Calculated properties

Calculations on cubic intermetallic TaNi4Rh in F-43m with r2SCAN meta-GGA yield an energy above the hull (EAH) of 3 meV/atom, an E_coh of 5.63 eV atom⁻¹, an electronic DOS g(EF) of 0.72 per eV per atom, an unrenormalized Sommerfeld coefficient γ0 of 10.14 mJ/(mol K²), a theoretical density of 12 g/cm³ and a ΔHf (incl. SOC) of -0.296 eV atom⁻¹. Calculations on NiIn2Te4 in C2 with PBEsol+DMFT yield a Sommerfeld constant of 24.787 mJ/(mol K²). Calculations on cubic Cu3CrS4 (copper chromium sulfide) in P-43m with r2SCAN meta-GGA yield an energy above the hull (EAH) of 46 meV/atom, an E_coh of 3.87 eV atom⁻¹, an electronic DOS g(EF) of 0.29 per eV per atom, an unrenormalized Sommerfeld coefficient γ0 of 5.52 mJ/(mol K²) and a theoretical density of 3.95 g/cm³. With r2SCAN meta-GGA, we obtain for monoclinic intermetallic CoInSn3 in C2/m an energy above the hull (EAH) of 130 meV/atom, an E_coh of 3.25 eV atom⁻¹, an electronic DOS g(EF) of 0.41 per eV per atom, an unrenormalized Sommerfeld coefficient γ0 of 4.80 mJ/(mol K²), a theoretical density of 7.89 g/cm³ and a ΔHf (incl. SOC) of 0.129 eV atom⁻¹. With r2SCAN meta-GGA, we obtain for hexagonal intermetallic HfZrNi4Al2 in P-6m2 an energy above the hull (EAH) of 0.0 meV/atom, an E_coh of 5.38 eV atom⁻¹, an electronic DOS g(EF) of 0.67 per eV per atom, an unrenormalized Sommerfeld coefficient γ0 of 12.64 mJ/(mol K²), a theoretical density of 8.08 g/cm³ and a ΔHf (incl. SOC) of -0.648 eV atom⁻¹. Calculations on rhombohedral BaBiO3 (barium bismuth oxide) in R-3 with r2SCAN meta-GGA yield an energy above the hull (EAH) of 138 meV/atom, an E_coh of 4.42 eV atom⁻¹, an electronic DOS g(EF) of 0.05 per eV per atom, an unrenormalized Sommerfeld coefficient γ0 of 0.55 mJ/(mol K²), a theoretical density of 7.14 g/cm³ and a ΔHf (incl. SOC) of -1.760 eV atom⁻¹. When BaBiO3 (orthorhombic) is measured, the density is 7.88 g/cm³. Calculations on FeCo in Cm with r2SCAN meta-GGA yield an energy above the hull (EAH) of 69 meV/atom, an E_coh of 4.85 eV atom⁻¹, an electronic DOS g(EF) of 0.53 per eV per atom, an unrenormalized Sommerfeld coefficient γ0 of 2.50 mJ/(mol K²) and a theoretical density of 8.37 g/cm³. Experimentally, FeCo (phase not stated) has a density of 8031 kg/m³. With DFT (PBEsol), we obtain for orthorhombic intermetallic MoAl in Cmmm a lowest zone-centre optic mode frequency (negative when imaginary) of 83.45 cm-1, a directionally averaged linear coefficient of thermal expansion (CTE) at room temperature of 8.096 ppm/°C, an average Grüneisen parameter at room temperature of 1.829, a constant-pressure heat capacity (Cp) at room temperature of 45.96 J/(mol K) and a standard entropy at 298.15 K of 52.32 J/(mol K). Calculations on tetragonal intermetallic ScPtPdZn (100) in I-4m2 (8.2 Å thick) with PBEsol+DMFT yield a Sommerfeld constant of 4.172 mJ/(mol K²). Calculations on rhombohedral Co3AgAu2Sb6 (cobalt silver gold antimonide) in R-3 with PBEsol+DMFT yield a Sommerfeld constant of 26.47 mJ/(mol K²). With r2SCAN meta-GGA, we obtain for tetragonal intermetallic Mg9In2Bi in P4/mmm an energy above the hull (EAH) of 29 meV/atom, an E_coh of 1.99 eV atom⁻¹, an electronic DOS g(EF) of 0.38 per eV per atom, an unrenormalized Sommerfeld coefficient γ0 of 10.8 mJ/(mol K²), a theoretical density of 3.99 g/cm³ and a ΔHf (incl. SOC) of -0.106 eV atom⁻¹. With PET-OMAD-S (machine-learned potential), we obtain for hcp Pb in P6_3/mmc (initially HCP) a standard entropy at 298.15 K of 66.06 J/(mol K). When Pb (cubic, Fm-3m) is measured, the standard entropy is 65 J/(mol K) (298 K). Calculations on Na4Ga3Ge3O12I in P-43n with r2SCAN meta-GGA yield a constant-volume heat capacity at 50 K of 99 J/(mol K), a constant-volume heat capacity at 100 K of 221 J/(mol K), a constant-volume heat capacity at 200 K of 363 J/(mol K), a constant-volume heat capacity at 298 K of 439 J/(mol K), a constant-volume heat capacity at 600 K of 527 J/(mol K) and a constant-volume heat capacity at 1000 K of 557 J/(mol K). With r2SCAN meta-GGA, we obtain for Y8P3OSe4 in R-3m an energy above the hull (EAH) of 101 meV/atom, an E_coh of 5.60 eV atom⁻¹, an electronic DOS g(EF) of 0.31 per eV per atom, an unrenormalized Sommerfeld coefficient γ0 of 11.5 mJ/(mol K²) and a theoretical density of 5.28 g/cm³. Calculations on TiNb6V in Cmmm with r2SCAN meta-GGA yield an energy above the hull (EAH) of 43 meV/atom, an E_coh of 5.96 eV atom⁻¹, an electronic DOS g(EF) of 1.15 per eV per atom, an unrenormalized Sommerfeld coefficient γ0 of 21.68 mJ/(mol K²) and a theoretical density of 7.77 g/cm³. With r2SCAN meta-GGA, we obtain for CaMg9Ga3 in C2/m an energy above the hull (EAH) of 44 meV/atom, an E_coh of 2.13 eV atom⁻¹, an electronic DOS g(EF) of 0.42 per eV per atom, an unrenormalized Sommerfeld coefficient γ0 of 13.0 mJ/(mol K²) and a theoretical density of 2.76 g/cm³. Calculations on monoclinic Cr4CP3 in C2 with PBEsol+DMFT yield a Sommerfeld constant of 18.040 mJ/(mol K²). With DFT (PBEsol), we obtain for tetragonal Sc2InYN4 (scandium indium yttrium nitride) in P4mm a standard entropy at 298.15 K of 157.12 J/(mol K). Calculations on hexagonal PtAl6Si2 (platinum aluminum silicide) in P-62m with r2SCAN meta-GGA yield an energy above the hull (EAH) of 93 meV/atom, an E_coh of 4.30 eV atom⁻¹, an electronic DOS g(EF) of 0.23 per eV per atom, an unrenormalized Sommerfeld coefficient γ0 of 4.86 mJ/(mol K²), a theoretical density of 4.74 g/cm³ and a ΔHf (incl. SOC) of -0.240 eV atom⁻¹. With r2SCAN meta-GGA, we obtain for tetragonal intermetallic RhIr4 in I4/m an energy above the hull (EAH) of 2 meV/atom, an E_coh of 6.80 eV atom⁻¹, an electronic DOS g(EF) of 0.99 per eV per atom, an unrenormalized Sommerfeld coefficient γ0 of 11.65 mJ/(mol K²), a theoretical density of 20.54 g/cm³ and a ΔHf (incl. SOC) of -0.027 eV atom⁻¹. Calculations on CaMgPb in Pnma with r2SCAN meta-GGA yield an energy above the hull (EAH) of 0.0 meV/atom, an E_coh of 2.78 eV atom⁻¹, an electronic DOS g(EF) of 0.04 per eV per atom, an unrenormalized Sommerfeld coefficient γ0 of 0.27 mJ/(mol K²), a theoretical density of 5.42 g/cm³ and a ΔHf (incl. SOC) of -0.592 eV atom⁻¹. With first-order quasi-harmonic phonons in HSE06 (with r2SCAN's k-mesh correction), we obtain for thortveitite (Sc2Si2O7) a HSE06 direction-averaged linear CTE at room temperature of 2.8 ppm/°C, a mean linear thermal expansion coefficient from 300 to 1000 K calculated with HSE06 of 4.2 ppm/°C, a HSE06 Grüneisen parameter γ at room temperature of 0.60, a (∂P/∂T)_V at room temperature (HSE06) of 1.41 MPa/K, a HSE06-calculated bulk modulus in the Reuss approximation at room temperature of 168.7 GPa and a HSE06 isobaric heat capacity at room temperature of 183 J/(mol K). In the lab, it shows a linear thermal expansion coefficient of 5.4 10⁻⁶/K (polycrystal, 295 to 1523 K, dilatometry up to 1250 °C). Calculations on orthorhombic intermetallic Ag3CuRu2 in Amm2 ((001) plane strained biaxially by +1.5%) with PBEsol+DMFT yield a Sommerfeld constant of 45.762 mJ/(mol K²). With r2SCAN meta-GGA, we obtain for tetragonal LaMnRhGe2 (lanthanum manganese rhodium germanide) in I-4m2 an energy above the hull (EAH) of 0.0 meV/atom, an E_coh of 4.88 eV atom⁻¹, an electronic DOS g(EF) of 0.43 per eV per atom, an unrenormalized Sommerfeld coefficient γ0 of 5.10 mJ/(mol K²) and a theoretical density of 7.75 g/cm³. Calculations on TiRu7O16 in Immm with r2SCAN, harmonic, at constant volume yield a CV(298 K) from r2SCAN harmonic phonons of 439 J/(mol K). Calculations on Hf10FeSnSb4 in I422 with r2SCAN meta-GGA yield an energy above the hull (EAH) of 3 meV/atom, an E_coh of 5.59 eV atom⁻¹, an electronic DOS g(EF) of 0.63 per eV per atom, an unrenormalized Sommerfeld coefficient γ0 of 23.8 mJ/(mol K²), a theoretical density of 12.11 g/cm³ and a ΔHf (incl. SOC) of -0.488 eV atom⁻¹. Calculations on cubic SrCaAuSb (strontium calcium gold antimonide) in F-43m with DFT (PBEsol) yield a lowest zone-centre optic mode frequency (negative when imaginary) of 45.06 cm-1, a directionally averaged linear coefficient of thermal expansion (CTE) at room temperature of 20.46 ppm/°C, an average Grüneisen parameter at room temperature of 1.915, a constant-pressure heat capacity (Cp) at room temperature of 101.08 J/(mol K) and a standard entropy at 298.15 K of 195.04 J/(mol K). With self-consistent phonons (a learned potential corrected by r2SCAN, on DFT's structure as the potential relaxed it when warm), we obtain for Ag4AsSe4Cl in P4/n a degree of anharmonicity σ at 600 K from SCPH with a machine-learned potential corrected to r2SCAN, neglecting zero-point vibrations of 0.45, a lowest static phonon frequency among unit-cell-doubling modes at 600 K from SCPH using an r²SCAN-corrected interatomic potential of 17 cm-1, a static SCPH frequency of the lowest zone-center optical mode at 600 K using an r2SCAN-corrected MLIP of 31 cm-1, a static frequency of the softest supercell mode at 600 K from SCPH with an r2SCAN-corrected MLIP of 17 cm-1 and a lattice vibrational entropy at T = 600 K (SCPH, ML force field corrected to r2SCAN) of 609 J/(mol K). Calculations on Nb3Si in I-4 with r2SCAN, harmonic yield a r2SCAN ratio of the top to the bottom of the first phonon gap (1 if gapless) of 1.4, a phonon zero-point energy computed with the r2SCAN functional of 39.1 meV/atom and a lattice vibrational entropy (r2SCAN, T = 298 K) of 114.8 J/(mol K). With r2SCAN meta-GGA, we obtain for orthorhombic intermetallic La6Al2Sn in Immm an energy above the hull (EAH) of 72 meV/atom, an E_coh of 4.18 eV atom⁻¹, an electronic DOS g(EF) of 0.89 per eV per atom, an unrenormalized Sommerfeld coefficient γ0 of 18.99 mJ/(mol K²), a theoretical density of 5.59 g/cm³ and a ΔHf (incl. SOC) of -0.396 eV atom⁻¹. With r2SCAN meta-GGA, we obtain for monoclinic intermetallic Au7Sn3 in C2/m an energy above the hull (EAH) of 50 meV/atom, an E_coh of 3.40 eV atom⁻¹, an electronic DOS g(EF) of 0.35 per eV per atom, an unrenormalized Sommerfeld coefficient γ0 of 8.3 mJ/(mol K²), a theoretical density of 14.11 g/cm³ and a ΔHf (incl. SOC) of -0.023 eV atom⁻¹. With PBEsol+DMFT, we obtain for tetragonal intermetallic Ta2Nb5 (110) in I4/mmm (4.6 Å thick) a Sommerfeld constant of 25.935 mJ/(mol K²).